Calculated properties

According to PBEsol, S3 Sn1 Zn1 (R-3, rhombohedral) (remark: without LO-TO splitting) has a highest-frequency Γ mode without LO–TO splitting of 353 cm⁻¹.
At the SevenNet-l3i5 (machine-learned potential) level, As4 Be1 Ge2 Zn1 (I-4, tetragonal) (remark: without LO-TO splitting) shows a highest-frequency Γ mode without LO–TO splitting of 476 cm⁻¹.
At the PET-OMat-S (machine-learned potential) level, Sn1 Ti2 (P6₃/mmc, hexagonal) ((0001)-plane biaxial strain: +3%) (remark: without LO-TO splitting) shows a highest-frequency Γ mode without LO–TO splitting of 277 cm⁻¹.
According to r2SCAN, Fe2 Ga1 (I4/mcm, tetragonal) (remark: without LO-TO splitting) has a highest-frequency Γ mode without LO–TO splitting of 356 cm⁻¹.
At the PBEsol level, La2 Mn1 Ni3 Si4 (P-4m2, tetragonal) (remark: without LO-TO splitting) shows a highest-frequency Γ mode without LO–TO splitting of 355 cm⁻¹.
According to HSE06, Ge1 Ni2 Sc2 (Immm, orthorhombic) ((010)-plane biaxial strain: +1%) (remark: without LO-TO splitting) has a highest-frequency Γ mode without LO–TO splitting of 271 cm⁻¹.
At the PBEsol level, As4 Ga3 In3 N2 (P3m1, trigonal) (remark: without LO-TO splitting) shows a highest-frequency Γ mode without LO–TO splitting of 554 cm⁻¹.
As measured, HgS (F-43m) has a highest zone-centre phonon of 177 cm⁻¹ (film, optical spectra). According to Stillinger-Weber (force field), beta-HgS (F-43m) (-1% uniaxial strain along [001]) (remark: without LO-TO splitting) has a highest-frequency Γ mode without LO–TO splitting of 350 cm⁻¹.
According to r2SCAN, La3 O12 Sc5 (Ia-3d, cubic) (remark: without LO-TO splitting) has a highest-frequency Γ mode without LO–TO splitting of 715 cm⁻¹.
According to PET-MAD-S 1.6 (machine-learned potential), Al1 La3 O1 (Pm-3m, cubic) (sheared by +1.12% between the [110] and [001] axes) (remark: without LO-TO splitting) has a highest-frequency Γ mode without LO–TO splitting of 323 cm⁻¹.
According to r2SCAN, Ag1 Bi1 O1 Te1 (P4/nmm, tetragonal) (remark: without LO-TO splitting) has a highest-frequency Γ mode without LO–TO splitting of 374 cm⁻¹.
According to PET-OMAD-S (machine-learned potential), C1 N3 Nb3 Ti1 (P3m1, trigonal) (remark: without LO-TO splitting) has a highest-frequency Γ mode without LO–TO splitting of 693 cm⁻¹.
According to r²SCAN+rVV10, K2NiF4-type cesium tetrachlorocadmate (remark: without LO-TO splitting) has a highest-frequency Γ mode without LO–TO splitting of 249 cm⁻¹.
According to r²SCAN+rVV10, Cd1 Ga4 Sb4 Se1 (R3m, rhombohedral) (remark: without LO-TO splitting) has a highest-frequency Γ mode without LO–TO splitting of 246 cm⁻¹.
According to GFN1-xTB (tight binding), Sn7Ge5 (Cm) (remark: doubtful: it relaxed to a cell whose proportions differ from the given one's by over 8%; without LO-TO splitting) has a highest-frequency Γ mode without LO–TO splitting of 245 cm⁻¹.
At the PET-MAD-S 1.6+D3(BJ) (machine-learned potential) level, Se1 Te2 (R3m, rhombohedral) (remark: without LO-TO splitting) shows a highest-frequency Γ mode without LO–TO splitting of 220 cm⁻¹.